First-principles data

We ran r²SCAN+U+rVV10 on Cl8Sn2TlV [P-1] and found that its effective electron mass in the b direction is 2.6 m₀ and its me* at 7° from c is 22 m₀. We ran r2SCAN meta-GGA on Sr2PdPt3Zn4 [P-4m2] and found that its formation energy per atom is -0.7 eV per atom. When Ag7InSr2 [P-4m2] is calculated with r2SCAN meta-GGA, the absorptive part of the interband relative permittivity at 0.5 eV is 118, the absorptive part of the interband relative permittivity at 0.75 eV is 52, the absorptive part of the interband relative permittivity at 1 eV is 38, the absorptive part of the interband relative permittivity at 1.25 eV is 24, the absorptive part of the interband relative permittivity at 1.5 eV is 16 and the absorptive part of the interband relative permittivity at 2 eV is 7.5. When Li on In's site in zinc-blende InAs [F-43m] is calculated with DD-RSH-CAM (remark: further charges may be stable), the (0/−1) level relative to the valence band maximum is 0.02 eV, the (0/−1) level's depth below the conduction band minimum is 0.45 eV, the (−1/−2) level relative to the valence band maximum is 0.09 eV and the (−1/−2) level's depth below the conduction band minimum is 0.38 eV. When a F-for-O substitution (FO) in GeO6S2 [P21/c] (site 4e at 0.3 0.72 0.59) is calculated with DD-RSH-CAM, the (+1/0) level relative to the valence band maximum is 3.55 eV, the (+1/0) level's depth below the conduction band minimum is 3.72 eV, the (0/−1) level relative to the valence band maximum is 5.64 eV and the (0/−1) level's depth below the conduction band minimum is 1.63 eV. When FeB-type BMn [Pnma] is calculated with revTPSS, the unit cell dimension a is 5.398 Å, the lattice parameter b is 2.961 Å and the c lattice constant is 4.081 Å. In the lab, it shows a = 5.563, b = 2.977, c = 4.147 Å (300 K, diffraction, on the paper's own axes). When a Se-for-Cl substitution (SeCl) in ClNdO [P4/nmm] (in the growth that favours it most) is calculated with r²SCAN with HSE06 band edges, the defect formation energy at the valence band maximum (q = +3) is -3.40 eV, the defect formation energy at the valence band maximum (q = +2) is -1.61 eV, the defect formation energy at the valence band maximum (q = 0) is 1.40 eV and the defect formation energy at the valence band maximum (q = -1) is 3.41 eV. When BiIn2O6Y [Pbcm] is calculated with r²SCAN+rVV10, the formation energy per atom is -2.3 eV per atom.